Q: What does DFT-r2SCAN give for the neutral point defect Nᵢ in tetragonal Pt₁₄MoNb [P4/mmm] (32-atom cell, chemical potentials of the pure elements)?
A: The ΔEf is 2.37 eV.

Q: What does DFT-r2SCAN give for monoclinic PuCr₂Li₃S₆ [C2/m]?
A: The me* (DOS) is 2.6 m₀, the effective density of states for electrons at room temperature is 1.1e+20 cm^-3, the spacing of the two lowest conduction bands in the spin channel of the CBM is 0.00 eV, the absolute energy difference between the majority- and minority-spin conduction band edges is 0.39 eV, the effective mass of holes is 2.5 m₀ and the DOS effective mass m*_DOS (holes) is 1.8 m₀.

Experimentally, Ta (Im-3m) has a longitudinal speed of sound of 4.15 km/s (ultrasonic), a transverse speed of sound of 2.031 km/s (298 K, quasi-isotropic) and a Debye temperature of 246 K (compiled low-temperature limit).
Q: What does DFT-r2SCAN give for bcc tantalum metal?
A: The longitudinal velocity of sound is 4.19 km s⁻¹, the speed of sound (shear) is 2.00 km s⁻¹ and the ΘD is 255 K.

Task: estimate the DFT-r2SCAN result for orthorhombic Zr₃SiC [Cmcm].
Answer: ρλ product along the least favorable axis 24.9 ×10⁻¹⁶ Ω m²

Q: What does DFT-r2SCAN give for Nb2Te [P4/nmm]?
A: The ρ(300 K) is 180.0 μΩ cm.

Q: What does DFT-r2SCAN give for hexagonal MnRaS₃ [P6₃/mmc]?
A: The atomic volume is 23.3 Å3/atom.

Task: estimate the DFT-r2SCAN result for tetragonal Sn₃Ni₄La₂Sb [P-4m2].
Answer: shortest Ni–Sb distance 2.56 Å, shortest Ni–Sn distance 2.56 Å and shortest La–Ni distance 3.30 Å

Task: estimate the r2SCAN+U shifted to the HSE06 gap result for monoclinic CrSr₂O₄ [P2₁/c].
Answer: refractive index at 589 nm at 3° to the c axis 1.88, refractive index n for 589 nm light polarised nearly normal to the b–c plane 1.95 and RI at 589 nm (along b) 1.96